Calculated properties

We ran r²SCAN+rVV10 on monoclinic Zr3PTe3 [P21/m] and found that its E_hull is 9 meV atom⁻¹, its atomisation energy per atom is 5.39 eV per atom, its DOS at EF is 0.42 per eV per atom, its unrenormalized Sommerfeld coefficient γ0 is 6.93 mJ/(mol K²), its crystal density is 6.48 g/cc and its ΔHf (incl. SOC) is -1.240 eV per atom.
When hexagonal SnCoSc [P-62m] is calculated with r2SCAN meta-GGA, the E_hull is 41 meV atom⁻¹, the atomisation energy per atom is 4.44 eV per atom, the DOS at EF is 0.40 per eV per atom, the unrenormalized Sommerfeld coefficient γ0 is 2.85 mJ/(mol K²), the crystal density is 7.04 g/cc and the ΔHf (incl. SOC) is -0.434 eV per atom.
Experiment gives AlCr2C (P63/mmc) a heat capacity of 84 J/(mol K) (ceramic, 298 K). When AlCr2C MAX phase [P63/mmc] is calculated with PBEsol, quasi-harmonic to first order, at constant pressure, with the electrons' part, if any, the heat capacity at constant pressure at 300 K by PBEsol is 78.8 J/(mol K).
When Cu2ZnGeTe3S [Cm] is calculated with HSE06, harmonic, at constant volume, the isochoric phonon heat capacity at 298 K (harmonic, HSE06 hybrid functional) is 189.6 J/(mol K).
When tetragonal SnAlLa [I41md] is calculated with r2SCAN meta-GGA, the E_hull is 0.0 meV atom⁻¹, the atomisation energy per atom is 4.28 eV per atom, the DOS at EF is 0.14 per eV per atom, the unrenormalized Sommerfeld coefficient γ0 is 0.99 mJ/(mol K²), the crystal density is 5.83 g/cc and the ΔHf (incl. SOC) is -0.690 eV per atom.
When tetragonal FeMn2Nb3 [P4/mmm] is calculated with r2SCAN meta-GGA, the E_hull is 81 meV atom⁻¹, the atomisation energy per atom is 5.03 eV per atom, the DOS at EF is 0.62 per eV per atom, the unrenormalized Sommerfeld coefficient γ0 is 8.76 mJ/(mol K²) and the crystal density is 8.60 g/cc.
When Cu3Sn with zinc occupying 5 out of 10 tin sites is calculated with r2SCAN meta-GGA, the ΔV/V on formation from the elements is -6.12 %, the ΔfH is -0.0264 eV/atom and the energy relative to competing phases is 0.013 eV/atom.
We ran r2SCAN meta-GGA on tetragonal ScB4 [P4/mbm] and found that its isochoric molar heat capacity at 50 K is 7.0 J/(mol K), its isochoric molar heat capacity at 100 K is 23.0 J/(mol K), its isochoric molar heat capacity at 200 K is 50.0 J/(mol K), its isochoric molar heat capacity at 298 K is 71.0 J/(mol K), its isochoric molar heat capacity at 600 K is 103.0 J/(mol K) and its isochoric molar heat capacity at 1000 K is 116.0 J/(mol K).
We ran r2SCAN meta-GGA on monoclinic CuBa5 [Cm] and found that its E_hull is 53 meV atom⁻¹, its atomisation energy per atom is 2.31 eV per atom, its DOS at EF is 0.57 per eV per atom, its unrenormalized Sommerfeld coefficient γ0 is 8.04 mJ/(mol K²) and its crystal density is 3.68 g/cc.
We ran a learned potential, harmonic, on a structure that the potential relaxed and DFT didn't on Zr11Al7 [P-31m] and found that its first phononic band gap edge ratio from a machine-learned interatomic potential (upper/lower, 1 when there is no gap) is 1.09, its zero-point vibrational energy (ZPVE) from a machine-learning interatomic potential is 35.5 meV atom⁻¹ and its vibrational entropy at 298 K from a machine-learning potential is 547 J/(mol K).
When tetragonal InRu2Y3 [P4/mmm] (ε_biax = +2% in the (110) plane) is calculated with PBEsol+DMFT, the Sommerfeld parameter γ is 8.472 mJ/(mol K²).
We ran r²SCAN+U on CaPd3V4O12 [R-3] and found that its E_hull is 112 meV atom⁻¹, its DOS at EF is 0.07 per eV per atom, its unrenormalized Sommerfeld coefficient γ0 is 3.2 mJ/(mol K²) and its crystal density is 6.15 g/cc.
We ran r²SCAN+rVV10 on Ba3As [R-3m] and found that its E_hull is 70 meV atom⁻¹, its atomisation energy per atom is 3.22 eV per atom, its DOS at EF is 0.19 per eV per atom, its unrenormalized Sommerfeld coefficient γ0 is 1.76 mJ/(mol K²) and its crystal density is 3.61 g/cc.
When monoclinic C5H8F4N2O [C2/c] is calculated with r²SCAN+rVV10, the isochoric molar heat capacity at 50 K is 58 J/(mol K), the isochoric molar heat capacity at 100 K is 98 J/(mol K), the isochoric molar heat capacity at 200 K is 152 J/(mol K), the isochoric molar heat capacity at 298 K is 202 J/(mol K), the isochoric molar heat capacity at 600 K is 322 J/(mol K) and the isochoric molar heat capacity at 1000 K is 398 J/(mol K).
We ran PBEsol+DMFT on hexagonal VHf6Sb2 [P-62m] (at 3 GPa) and found that its Sommerfeld parameter γ is 17.748 mJ/(mol K²).
We ran PBEsol+DMFT on orthorhombic Ni4SiGe [Pmn21] and found that its Sommerfeld parameter γ is 8.310 mJ/(mol K²).
When monoclinic Zr2Hf3ScN6 [C2/m] is calculated with r2SCAN meta-GGA, the E_hull is 31 meV atom⁻¹, the atomisation energy per atom is 7.25 eV per atom, the DOS at EF is 0.28 per eV per atom, the unrenormalized Sommerfeld coefficient γ0 is 7.8 mJ/(mol K²), the crystal density is 10 g/cc and the ΔHf (incl. SOC) is -1.983 eV per atom.
When hexagonal NiPtCo4 [P6/mmm] (at 9 GPa) is calculated with PBEsol+DMFT, the Sommerfeld parameter γ is 166.50 mJ/(mol K²).
We ran r²SCAN, harmonic, at constant volume on cubic Ga3Bi2La3O12 [Ia-3d] and found that its harmonic heat capacity CV at 298 K (r2SCAN) is 412 J/(mol K).
When cubic IrCoTiSc [F-43m] is calculated with r2SCAN meta-GGA, the E_hull is 32 meV atom⁻¹, the atomisation energy per atom is 5.87 eV per atom, the DOS at EF is 0.35 per eV per atom, the unrenormalized Sommerfeld coefficient γ0 is 3.28 mJ/(mol K²), the crystal density is 9.40 g/cc and the ΔHf (incl. SOC) is -0.731 eV per atom.
In experiments on Gd4Sb3 (I-43d), the formation enthalpy is -1.202 eV/atom (powder, 300 K, calorimetry). We ran r²SCAN+rVV10 on cubic Gd4Sb3 [I-43d] and found that its E_hull is 0.0 meV atom⁻¹, its atomisation energy per atom is 4.90 eV per atom, its DOS at EF is 0.15 per eV per atom, its unrenormalized Sommerfeld coefficient γ0 is 2.45 mJ/(mol K²), its crystal density is 8.30 g/cc and its ΔHf (incl. SOC) is -1.253 eV per atom.
When tetragonal Al2PtTi [P4/mmm] is calculated with PBEsol+DMFT, the Sommerfeld parameter γ is 3.308 mJ/(mol K²).
When monoclinic CuSc8Te3 [Pm] is calculated with r2SCAN meta-GGA, the E_hull is 10 meV atom⁻¹, the atomisation energy per atom is 4.31 eV per atom, the DOS at EF is 0.84 per eV per atom, the unrenormalized Sommerfeld coefficient γ0 is 23.8 mJ/(mol K²), the crystal density is 4.83 g/cc and the ΔHf (incl. SOC) is -0.731 eV per atom.
When hexagonal Co6Ge2P [P-62m] is calculated with r2SCAN meta-GGA, the E_hull is 81 meV atom⁻¹, the atomisation energy per atom is 4.51 eV per atom, the DOS at EF is 0.31 per eV per atom, the unrenormalized Sommerfeld coefficient γ0 is 6.66 mJ/(mol K²) and the crystal density is 8.53 g/cc.